HSE06 run on B4 MgSe, biaxially strained by -1.5% in the (10-10) plane finished: lowest optical phonon at the zone centre (negative if imaginary) = 58.20 cm⁻¹
HSE06 with spin–orbit coupling run on orthorhombic TeO₃ (Pnna, orthorhombic), electron transport finished: Seebeck coefficient at 300 K (doping 1e+18 per cm³) = -388 μV/K, Seebeck coefficient at 300 K (doping 1e+19 per cm³) = -199 μV/K, Seebeck coefficient at 300 K (doping 1e+20 per cm³) = -62 μV/K
BEEF-vdW run on PdAgO2 (Pmmm) finished: lowest optical phonon at the zone centre (negative if imaginary) = 104.0 cm⁻¹
r2SCAN+rVV10 run on CrSbS3 (Pnma) finished: elastic constant (C44) = 27.9 GPa, elastic constant (C55) = 31.6 GPa, elastic constant (C66) = 50.3 GPa
r2SCAN run on tetragonal BaU₂O₇ (I4₁/amd, tetragonal) finished: mean electron mass = 15.00 m_e
HSE06 run on tetragonal chalcocite (Cu₂S) finished: computed least direct gap = 1.88 eV, computed band gap with spin-orbit coupling = 1.73 eV; vs measured: Cu2S (chalcocite, P21/c): band gap = 1.2 eV (direct); Cu2S (γ (chalcocite), P21/c): smallest direct gap = 1.83 eV (film, 300 K, transmission and reflection)
r2SCAN+rVV10 run on Fm-3m LiCl(100) grown on C2/m Al₂O₃(100) finished: work of separation = 0.272 J/m², shortest distance across = 2.92 Å, interface dipole = -0.0716 eV
r2SCAN with HSE06 band edges run on monoclinic Ba₂LaTaO₆ (P2₁/c, monoclinic), La vacancy defect (remark: further charges may be stable) finished: unpaired electrons (charge +3) = 0.00, unpaired electrons (charge +2) = 1, unpaired electrons (charge -3) = 0.00
r2SCAN+rVV10 run on (001) orthorhombic Ga₃Te₂Se surface (Cmcm, orthorhombic) finished: surface energy = 0.12 J/m2
revTPSS run on PrFe4P12 (Im-3) finished: volume = 13.7 Å³/atom; vs measured: volume = 14.03 Å³/atom (diffraction)
r2SCAN run on monoclinic V₂Mo₂C₃ (C2/m, monoclinic) finished: unscreened plasma energy of free electrons = 4.24 eV, least unscreened plasma energy over polarisations = 3.41 eV, lowest plasmon = 12.75 eV, sunlight absorbed by an opaque piece = 40 %, daylight through a 10 nm film = 21 %, width of hyperbolic range = 0.00 eV
r2SCAN with spin–orbit coupling run on monoclinic MnGa₂Br₆ (C2/c, monoclinic) finished: magnetic anisotropy constant = 0.060 MJ/m³, magnetic anisotropy energy = 0.10 meV per magnetic atom
r2SCAN+rVV10 run on Pm-3m SmRh(110) grown on Pbcn BiVO₄(010) (remark: this method failed a lab check: work of separation) finished: work of separation = 1.93 J/m²
r2SCAN+rVV10 run on glassy In–Ga–Zn–O (30.8 at.% In, 7.3 at.% Ga, 2.4 at.% Zn and 59.5 at.% O) (remark: a learned potential made the glass) finished: electronic dielectric constant = 4.35, static dielectric constant = 16.4
vdW-DF2 run on rhombohedral Sn₃AsO₄F₃ (R3, rhombohedral) finished: volume = 19.8 Å³/atom
r2SCAN shifted to the HSE06 gap run on triclinic Ag₂S₂O₇ (P-1, triclinic) finished: refractive index at long wavelengths = 1.73, electronic permittivity = 3.00, refractive index at 589 nm = 1.75, birefringence at long wavelengths = 0.009, birefringence at 589 nm = 0.010, Abbe number = 60
r2SCAN+rVV10 run on monoclinic Na₃Ca₂NpSe₆ (C2/m, monoclinic) finished: energy of formation = -1.69 eV/atom
r2SCAN+rVV10 run on monoclinic SiS₂ (P2₁/c, monoclinic) finished: density = 2.24 g/cm³, energy above competing phases = -427 meV/atom, cohesive energy = 4.40 eV/atom; vs measured: SiS2 (Ibam): cohesive energy = 4.21 eV per atom (heats of formation); SiS2 (orthorhombic, Ibam): density = 2.02 g/cm³
SevenNet-l3i5 (machine-learned potential) run on zeta′-Au₅Sn, Nb-for-Au substitution (next to 10 Au and 2 Sn), on 1 of 20 sublattice sites (remark: doubtful: it relaxed to a cell whose proportions differ from the given one's by over 8%) finished: substitution energy = 0.16 eV
r2SCAN run on tetragonal Ca₂Ag₄ZnGa₃ (P-4m2, tetragonal) finished: field gradient Vzz (Ca) = 1.06 ×10²¹ V/m², field gradient's asymmetry (Ca) = 0.14, quadrupole coupling size (Ca) = 1.05 MHz, highest NQR line (Ca) = 0.224 MHz
r2SCAN run on rhombohedral Cs₂Ni₃HfTe₆ (R-3m, rhombohedral) finished: shear modulus = 11 GPa, Young's modulus = 28 GPa
HSE06 run on rhombohedral CaMnF₆ (R-3, rhombohedral) finished: electronic permittivity = 2.29, refractive index = 1.51, birefringence = 0.014, reflectance below the gap = 0.042, electronic polarisability = 7.97 Å³ per formula unit
HSE06 run on 3R-NbS2 (R3m) finished: computed least direct gap = 0.67 eV
r2SCAN run on trigonal Y₂HfN₃ (P-3m1, trigonal) finished: interband ε2 (3 eV) = 2.0, interband ε2 (5 eV) = 3.8